First-principles data

Q: What does r2SCAN+rVV10 give for cubic ZrOS(110) on a cubic BP(110) substrate?
A: The work of separation is 1.13 J/m², the minimum interfacial distance is 1.96 Å and the interface dipole barrier is -0.482 eV.

Task: estimate the r2SCAN+rVV10 with HSE06 band edges result for tetragonal XeIF₇(001) grown on cubic Lu₂O₃(100).
Answer: valence band offset (XeIF₇ relative to Lu₂O₃) -1.87 eV and conduction band offset (XeIF₇ relative to Lu₂O₃) -2.90 eV

Task: estimate the r²SCAN result for orthorhombic VNiPt in Pmmm.
Answer: ε″ (interband, 3 eV) 25 and ε″ (interband, 5 eV) 7.6

Task: estimate the r²SCAN result for cubic NiPdAuIn in F4̄3m.
Answer: DOS at E_F 0.47 per eV per atom

Q: What does r2SCAN+U shifted to the HSE06 gap give for monoclinic Rb₂KMoO₄ in C2?
A: The calculated energy difference ΔE (absorption onset minus band gap) is 0.61 eV, the direct-transition absorption onset at α = 10 × 10⁴ cm⁻¹ is 5.18 eV, the coefficient of direct absorption for 589 nm light is 0.091 per μm and the ideal solar cell efficiency η (thickness L = 0.5 μm, direct absorption) is 9.9 %.

Q: What does r2SCAN+rVV10 give for monoclinic BiAlSe₂ in C2/c?
A: The ε″ (interband, 0.5 eV) is 0.32, the ε″ (interband, 0.75 eV) is 0.18, the ε″ (interband, 1 eV) is 0.60, the ε″ (interband, 1.25 eV) is 1.4, the ε″ (interband, 1.5 eV) is 2.5 and the ε″ (interband, 2 eV) is 9.1.

Q: What does r2SCAN+D4 give for monoclinic K₃Al₂GaSb₃H₃ in Cm?
A: The orientationally averaged electronic relative permittivity ε_r,∞ is 6.548 and the orientationally averaged refractive index in the long-wavelength limit is 2.559.

Q: What does r²SCAN give for orthorhombic NbRu₆Al₅ in Immm?
A: The unscreened plasma energy of the conduction electrons is 4.16 eV, the minimum unscreened ħω_p over polarizations is 3.46 eV, the lowest bulk plasmon energy is 22.81 eV, the solar-weighted absorptance of an optically thick sample is 46 %, the visible light transmittance of a 10 nm film is 37 % and the hyperbolic window width is 0.00 eV.

Q: What does HSE06+D3 give for orthorhombic C₂H₂N₂O in Pnma (at 3 GPa)?
A: The calculated VBM–CBM gap is 5.19 eV.

As measured, ScPO4 (I41/amd) has an optical gap of 7.5 eV (powder, exciton peak in VUV luminescence excitation spectrum).
Q: What does B3LYP give for zircon-type ScPO₄?
A: The calculated VBM–CBM gap is 6.74 eV.

Task: estimate the DFT-LDA result for trigonal HgMg₂S₂Te in P3m1.
Answer: enthalpy of formation -0.94 eV per atom

Task: estimate the r2SCAN+rVV10 result for orthorhombic Fr₂ScTe₃ in Cmcm.
Answer: partial DOS of Sc 3d states at E_F per eV and Sc atom 0.12, partial DOS of Te 5s states at E_F per eV and Te atom 0.004 and partial DOS of Te 5p states at E_F per eV and Te atom 0.13